Computed values

Compound & Symmetry & Case & Functional & Remark & Result & lab value \\
\hline
Te substituting for As at the AlAs/GaAs(001) heterointerface & - & incorporated dose: 1.56x10^14 at/cm2 & DFT-r2SCAN & - & energy at the As site in bulk GaAs relative to the main interface site -0.03 eV; energy at the As site in the seventh atomic layer of GaAs relative to the main interface site -0.02 eV; energy on the As site in the third GaAs atomic layer relative to the main interface site 0.00 eV; site energy w.r.t. the main interface site (substituting for As, 1st GaAs atomic layer) 0.03 eV; E$_{rel}$ (As site, AlAs atomic layer 2, main interface site = 0) 0.08 eV; energy at the As site in bulk AlAs relative to the main interface site 0.03 eV & - \\
SrCaB5O9Cl·H2O & P1 & holes & HSE06 + spin-orbit coupling & - & maximum PF/τ at 300 K 9.8 ×10¹⁰ W/(m K² s); maximum PF/τ at 600 K 11 ×10¹⁰ W/(m K² s); maximum PF/τ at 900 K 10 ×10¹⁰ W/(m K² s) & - \\
Ba$_{3}$Mg$_{2}$P$_{4}$ & C2/m & - & r2SCAN+rVV10 & - & second-order elastic constant C$_{44}$ 32.9 GPa; second-order elastic constant C$_{55}$ 32.0 GPa; second-order elastic constant C$_{66}$ 29.8 GPa; second-order elastic constant C$_{15}$ 2.2 GPa; second-order elastic constant C$_{25}$ -5.3 GPa; second-order elastic constant C$_{35}$ 5.0 GPa & - \\
As$_{2}$BTi$_{6}$ & P-62m & - & DFT-r2SCAN & - & Ti 3d contribution to N(E$_{F}$) in states per eV per Ti atom 0.49; B 2p contribution to N(E$_{F}$) in states per eV per B atom 0.038; As 4s contribution to N(E$_{F}$) in states per eV per As atom 0.001; As 4p contribution to N(E$_{F}$) in states per eV per As atom 0.051 & - \\
Al$_{2}$O$_{4}$Sr & Ama2 & - & r2SCANh & - & theoretical minimum direct band gap 5.327 eV & Al2O4Sr (P21): band gap 6.5 eV \\
MgO(001)–Mg(0001) interface & - & - & r2SCAN+rVV10 with HSE06 band edges & - & Schottky barrier to the conduction band 2.84 eV & - \\
Ag$_{2}$Mg$_{3}$Pd & P-3m1 & - & DFT-r2SCAN & - & spectral extent of optical hyperbolicity 0.00 eV; mean imaginary part of the interband dielectric function from 800 to 2500 nm 13 & - \\
Ca$_{2}$NbO$_{6}$Rh & P2$_{1}$/c & - & DFT-r2SCAN & - & mean atoms-in-molecules (AIM) basin volume for Ca 11.4 Å3; mean atoms-in-molecules (AIM) basin volume for Rh 11.6 Å3; mean atoms-in-molecules (AIM) basin volume for Nb 8.8 Å3; mean atoms-in-molecules (AIM) basin volume for O 12.3 Å3 & - \\
C$_{3}$Fe$_{3}$Mn$_{4}$Sc$_{2}$ & C2/c & - & DFT-r2SCAN & - & worst-axis ρ$_{0λ}$ 54.2 ×10⁻¹⁶ Ω m² & - \\
Cu$_{2}$MgS$_{2}$Se$_{2}$Ti & Fmm2 & - & DFT-PBEsol & - & directional harmonic mean hole mass ⟨1/m$_{h}$*⟩⁻¹ 0.863 m₀; Hill-averaged shear modulus G$_{H}$ 16.28 GPa; modulus of elasticity (Hill average) 45.47 GPa; Poisson's ratio (Voigt–Reuss–Hill average) 0.397; polycrystalline longitudinal sound velocity 4.737 km s⁻¹ & - \\
LaO$_{6}$V$_{3}$ & P6$_{3}$ & - & r2SCAN+U & the magnetic order is undecided & net spin moment 0.0 μB per atom & - \\
Cu$_{2}$Sb$_{2}$Y & Cmcm & - & DFT-r2SCAN & - & crystal density 7.41 g cm⁻³; energy relative to the most stable decomposition products 35 meV/atom; cohesive energy of the solid 3.92 eV per atom; electronic density of states at the Fermi level N(E$_{F}$) 0.23 per eV per atom & - \\
KNbO$_{3}$ & R-3 & - & PBEsol+DMFT & - & largest long-lived d-shell local moment in the paramagnetic state 0.036 μ_B; maximum short-time (τ = 0) d-shell moment 1.359 μ_B & - \\
Cs$_{2}$Po$_{3}$Ti & Cmcm & - & r2SCAN+rVV10 & - & cell volume per atom 44 Å^3/atom & - \\
PbHf$_{x}$Sn$_{1-x}$O$_{3}$ (x = 0.75)–LaSc$_{x}$Lu$_{1-x}$O$_{3}$ (x = 0.5) heterointerface, strained to PbHf$_{0.75}$Sn$_{0.25}$O$_{3}$ (001) & - & - & a dielectric-dependent hybrid + spin-orbit coupling & - & valence band lineup (PbHf$_{0.75}$Sn$_{0.25}$O$_{3}$ measured from LaSc$_{0.5}$Lu$_{0.5}$O$_{3}$) 0.518 eV; theoretical energy gap of PbHf$_{0.75}$Sn$_{0.25}$O$_{3}$ 3.569 eV; theoretical energy gap of LaSc$_{0.5}$Lu$_{0.5}$O$_{3}$ 6.324 eV & - \\
La2S3 & Pnma & F on S's site, site 4c at 0.01 0.25 0.39, in the growth that favours it most & r2SCAN+rVV10 with HSE06 band edges & - & ΔE$_{f}$(q = +1) with the Fermi energy at the VBM -1.27 eV; ΔE$_{f}$(q = 0) with the Fermi energy at the VBM 0.44 eV & - \\
HfO$_{2}$ & Pca2$_{1}$ & Hf-site vacancy next to a H interstitial ($\mathrm{V_{Hf}}$–$\mathrm{H_{i}}$) & DFT-HSE06 & the host may rearrange around v_Hf–H_i(+2); a lower state of v_Hf–H_i(+2) may be missing & defect magnetic moment μ in the q = +2 state 1 μ_B & - \\
CP$_{2}$Sc$_{5}$ & Pbam & - & DFT-r2SCAN & - & distance between the nearest scandium and carbon atoms 2.22 Å; distance between the nearest scandium and phosphorus atoms 2.64 Å & - \\
BaIn2O4 & P21/m & interstitial O & DFT-HSE06 & - & transition level (2+/0) above E$_{v}$ 0.76 eV; transition level (2+/0) below E$_{c}$ 2.95 eV; acceptor level (0/−) above E$_{v}$ 2.47 eV; acceptor level (0/−) below E$_{c}$ 1.23 eV; double acceptor level (−/2−) above E$_{v}$ 2.77 eV; double acceptor level (−/2−) below E$_{c}$ 0.93 eV & - \\
F$_{5}$SrY & C2/c & - & an estimate of Ce³⁺'s light (PBEsol ΔSCF and a learned potential's force constants, scaled to measurement) & - & est. Ce(III) 5d-to-4f transition energy in emission 3.59 eV & - \\
NaNbS$_{6}$ & Cc & 300 K & DFT-r2SCAN & - & median group velocity v$_{g}$ of the heat carriers in the direction of maximum thermal conductivity 2.0 km s⁻¹; median lifetime of the phonons responsible for heat conduction along the easiest heat-flow direction 3.6 ps & - \\
Ir3PdNi4 & Pmm2 & on the lattice of Co3PdNi4 & DFT-r2SCAN & - & D(E) averaged from about 0.2 eV below to about 0.2 eV above E$_{F}$ 1.180 states/eV per atom & - \\
CoKLuO$_{3}$ & Cmcm & - & r2SCAN+U & - & ΔE$_{f}$ -2.4 eV per atom & - \\
CuHg2GaS4 & I-4 & temperature: 300 & Boltzmann equation in PET-MAD, on a structure that the potential relaxed and DFT didn't & - & MLIP-BTE fraction of phonon thermal conductivity arising from intermode tunneling at 300 K 16.18 %; relative weight of the four-phonon channel in the scattering of phonons that carry heat, from MLIP-based Boltzmann transport at 300 K 28.6 %; mean free path above which phonons carry half of the heat at 300 K (Boltzmann transport, machine-learned potential) 20.1 nm; κ$_{lat}$ (a axis, 300 K, MLIP-BTE) 0.73 W/(m K); b-axis lattice thermal conductivity at 300 K (machine-learned interatomic potential, phonon BTE) 0.73 W/(m K); lattice thermal conductivity along [001] at 300 K obtained by solving the BTE with MLIP force constants 0.66 W/(m K) & - \\
AsBi$_{2}$Se & R-3m & (10-10) surface, 10.6 Å thick film & r2SCAN+D3(BJ)+SOC & - & D(E) averaged from about 0.2 eV below to about 0.2 eV above E$_{F}$ 0.302 states/eV per atom & - \\
HgS$_{2}$Zn & Pmc2$_{1}$ & 300 K & DFT-r2SCAN & - & κ$_{lat}$ 1.8 W/(m K); isotopically pure lattice thermal conductivity 1.8 W/(m K); κ$_{L}$ at 100 nm grain size 1.3 W/(m K); thermal diffusivity of the lattice 1.0 mm²/s; constant-volume heat capacity 1.70 MJ/(m³ K); heat-capacity-weighted anharmonic linewidth-to-frequency ratio in percent 2.8 & - \\
B$_{6}$MoNb$_{2}$ & P6/mmm & - & DFT-r2SCAN & - & spectral extent of optical hyperbolicity 0.00 eV; mean imaginary part of the interband dielectric function from 800 to 2500 nm 59 & - \\
NbRu & Pmmn & - & DFT-PBEsol & - & crystal density 10.34 g cm⁻³; average nearest-neighbor distance 2.642 Å; cell length a 2.824 Å; b 4.601 Å; unit cell dimension c 4.794 Å; Nb-site bond length averaged over the 12 nearest neighbours 2.819 Å & - \\
Ni5Ga3Si2 & Cmcm & - & DFT-r2SCAN & - & R at λ = 450 nm 42 %; R at λ = 550 nm 45 %; R at λ = 633 nm 48 %; R at λ = 650 nm 50 % & - \\
BaPt2InSn & P4/nmm & - & DFT-r2SCAN & - & mean atoms-in-molecules (AIM) basin volume for Ba 25.7 Å3; mean atoms-in-molecules (AIM) basin volume for Pt 27.4 Å3; mean atoms-in-molecules (AIM) basin volume for In 19.7 Å3; mean atoms-in-molecules (AIM) basin volume for Sn 21.9 Å3 & - \\
MgPb$_{2}$S$_{4}$Sn & P2/m & - & PET-OMAD-S (machine-learned potential) & - & lowest q = 0 optical phonon frequency ν$_{opt}$ (minus sign if imaginary) 41.55 cm^-1 & - \\
La2FeHgO6 & R3 & R3 order with 43% unlike pairs & SOGGA11 & doubtful: it includes the strain energy of another functional's geometry & ΔE$_{f}$ -1.7 eV per atom & - \\